| Crystal | Space group | System | experimental value | Functional | Volume [Å³ per atom] |
|---|---|---|---|---|---|
| BiTlS2 | R-3m | - | volume = 26.59 Å³/atom (295 K, diffraction) | BLYP | 30 |
| AuPt2Y2Ca | I4mm | - | - | LDA | 21 |
| AlNb2Sc2C3 | P63/mmc | - | - | PBEsol | 14 |
| Hg2MgSe3 | Imm2 | - | - | SevenNet-0 (machine-learned potential) | 30 |
| Rh3Co3Ta2 | Pmmm | - | - | r2SCAN | 13 |
| RbNiFeF6 | P312 | - | - | r²SCAN+U | 16 |
| AlYC | Cmcm | - | - | r²SCAN+D4 | 18 |
| TiCF7 | P-1 | - | - | r²SCAN+U+rVV10 | 13 |
| V2Cu2Tl3O8 | P-1 | - | - | r²SCAN+U | 18 |
| Ta4C3P | R-3m | - | - | TM | 12 |
| Ir2HfSi2 | P4/nmm | - | - | r2SCAN | 16 |
| Ga2V3S6 | P-3m1 | - | - | r2SCAN | 19 |
| RbAsF4 | C2 | - | - | r2SCAN | 19 |
| FeAcPb2O6 | R3 | - | - | r²SCAN+U | 15 |
| Al7Cu2Sr3 | R-3m | - | - | r2SCAN | 21 |
| AuIrTi4 | P4/mmm | - | - | r²SCAN-L | 16 |
| GaAlF6 | R-3 | - | - | r2SCAN | 11 |
| A15 Fe | Pm-3n | +2.4% biaxial strain in the (001) plane | unstrained Fe (Im-3m): volume = 11.76 Å³/atom (298 K, diffraction) | MACE-MPA-0 (machine-learned potential) | 12 |
| La2S3 | R-3c | - | La2S3 (Pnma): volume = 25.78 Å³/atom (diffraction) | r2SCAN | 30 |
| IrAgSbO6 | P-31c | - | - | r2SCAN | 13 |
| Zn5HgSTe3Se2 | Pm | - | - | PBEsol | 25 |
| C14H15N5S | P-1 | - | - | r²SCAN+rVV10 | 9 |
| Ti0.476Hf0.524Te2 | P-3m1 | disordered solid solution | - | r²SCAN+rVV10 | 29 |
| GeTe2 | P-3m1 | - | - | rev-vdW-DF2 | 28 |
| USi3 | Pm-3m | +0.5% biaxial strain in the (001) plane | unstrained USi3 (Pm-3m): volume = 16.36 Å³/atom (diffraction) | HSE06 | 16 |
| TlPtHfLi | F-43m | - | - | PBEsol | 17 |